PBEsol run on strontium zinc phosphide (Sr2ZnP2) (space group I4/mmm, No. 139) (remark: doubtful) finished: ⟨ε∞⟩ = 7.664, mean long-wavelength refractive index = 2.768
PBE run on ordered K0.75Li0.25Br (space group Pm-3m, No. 221) finished: ⟨ε∞⟩ = 2.631, mean long-wavelength refractive index = 1.622, double refraction (ne − no) = 0.000
PBEsol run on ordered KI0.75Cl0.25 (space group Pm-3m, No. 221) finished: ⟨ε∞⟩ = 2.793, mean long-wavelength refractive index = 1.671, double refraction (ne − no) = 0.000
PBEsol run on SnCs2Br5Cl (space group I4mm, No. 107) finished: ⟨ε∞⟩ = 3.512, mean long-wavelength refractive index = 1.874
PBE run on titanium oxide (TiO2) (space group P4_2/nmc, No. 137) finished: ⟨ε∞⟩ = 7.861, mean long-wavelength refractive index = 2.804, double refraction (ne − no) = -0.479; vs expt.: TiO2 (phase not stated): refractive index = 2.58, size of the birefringence = 0.287 (single crystal); TiO2 (rutile, P42/mnm): electronic permittivity = 7.37 (weighted mean over directions)
PBE run on Zn2SSe (space group Cm) finished: ⟨ε∞⟩ = 6.638, mean long-wavelength refractive index = 2.576
PBEsol run on t-HfO2 finished: ⟨ε∞⟩ = 5.133, mean long-wavelength refractive index = 2.266, double refraction (ne − no) = -0.104; vs expt.: HfO2 (phase not stated): electronic permittivity = 4 (refractive index squared), refractive index = 1.95 (infrared)
PBEsol run on K4Cl3F (space group Pm-3m, No. 221) finished: ⟨ε∞⟩ = 2.289, mean long-wavelength refractive index = 1.513, double refraction (ne − no) = 0.000
PBEsol run on rock-salt BaS (space group Fm-3m, No. 225) finished: ⟨ε∞⟩ = 5.042, mean long-wavelength refractive index = 2.245, double refraction (ne − no) = 0.000; vs expt.: electronic permittivity = 4.5 (rock-salt), refractive index = 2.155 (at 589 nm)
PBEsol run on CaCSe3 (space group R-3c, No. 167) (remark: doubtful) finished: ⟨ε∞⟩ = 6.183, mean long-wavelength refractive index = 2.487
PBEsol run on In2Na2Se3S (space group Cm, No. 8) (remark: doubtful) finished: ⟨ε∞⟩ = 7.190, mean long-wavelength refractive index = 2.681